Computed values

compound & space group & case & functional & volume [Å³/atom] & observed \\
\hline
C$_3$UY$_2$ & C2/m & - & HSE06 hybrid DFT & 15.8 & - \\
ErCl3 & C2/m & - & MACE-MPA-0 (a learned potential that was trained on PBE), at its own relaxed structure and not DFT's & 35.1 & - \\
AlBGaInSb$_4$ & Pm & - & PET-OMat-S (machine-learned potential) & 28.5 & - \\
AgNi$_2$Y$_2$ & Cmmm & - & r2SCAN meta-GGA & 19.5 & - \\
K$_2$O$_8$PdSe$_2$ & P$\bar{1}$ & - & r2SCAN meta-GGA & 18.4 & - \\
BaN$_2$Ti & I$\bar{4}$2d & - & r2SCAN meta-GGA & 17.1 & - \\
RaAgAuGeS4 & P21212 & - & r2SCAN meta-GGA & 25.4 & - \\
NY$_3$Zn & Pm$\bar{3}$m & - & DFT (PBEsol) & 21.0 & - \\
CoCuO3 & C2/m & - & CHGNet 0.3.0 (machine-learned potential) & 10.0 & - \\
Cd$_2$CsPbRbSe$_4$ & Cm & - & PET-OMAD-S+D3(BJ) (machine-learned potential) & 29.2 & - \\
Pt$_3$Sb$_2$ & Ibam & - & PET-MAD-S 1.6 (machine-learned potential) & 19.4 & - \\
BiBrPo & P3m1 & - & r²SCAN+D3(BJ) & 35.8 & - \\
Ba$_2$InZn$_2$ & Cmmm & - & r2SCAN meta-GGA & 32.5 & - \\
FrNbRaS$_4$ & P2$_1$/m & - & r²SCAN+rVV10 & 33.0 & - \\
AlCoFe$_2$Sc$_2$ & C2/m & biaxially strained by -1% in the (100) plane & DFT (PBEsol) & 14.0 & - \\
CeGa$_6$Pd & P4/mmm & - & optPBE-vdW & 19.4 & - \\
BaPbHf2O6 & Pmm2 & - & r2SCAN meta-GGA & 14.3 & - \\
Ga$_2$La$_4$N & I4/mmm & - & HSE06 hybrid DFT & 28.2 & - \\
CaCr$_6$Sn & R$\bar{3}$ & - & r2SCAN meta-GGA & 18.0 & - \\
B2 AlRu & Pm$\bar{3}$m & - & HSE06 hybrid DFT & 13.1 & volume = 13.39 Å³/atom (diffraction) \\
TiIrSi & Pnma & at 5 GPa & DFT (PBEsol) & 14.0 & - \\
HfTi3O8 & Cm & -1% biaxial strain in the (100) plane & DFT (PBEsol) & 12.0 & - \\
ordered Mg$_{0.5}$Hg$_{0.5}$Se & R3m & - & r²SCAN+rVV10 & 27.5 & - \\
AgNi$_7$ & R$\bar{3}$m & - & SevenNet-l3i5 (machine-learned potential) & 11.8 & - \\
PtRh2Cd & Cmmm & - & HSE06 hybrid DFT & 15.1 & - \\
CrSi$_3$V$_4$ & I4/mcm & - & r2SCAN meta-GGA & 12.7 & - \\
Ir$_7$W & Fm$\bar{3}$m & - & SevenNet-0 (machine-learned potential) & 14.8 & - \\
AgCsSiTe$_3$ & Cmme & - & r²SCAN+rVV10 & 37.2 & - \\
kesterite CdCu$_2$GeSe$_4$ & - & - & r2SCAN meta-GGA & 23.2 & - \\
Tb2Os2Al & Immm & - & r2SCAN meta-GGA & 20.6 & - \\
AuSTe$_2$ & P$\bar{1}$ & - & r²SCAN+rVV10 & 26.7 & - \\
MgO$_5$Ti$_2$ & Cmc2$_1$ & - & r2SCAN meta-GGA & 11.3 & MgO5Ti2 (Cmcm): volume = 11.37 Å³/atom (diffraction) \\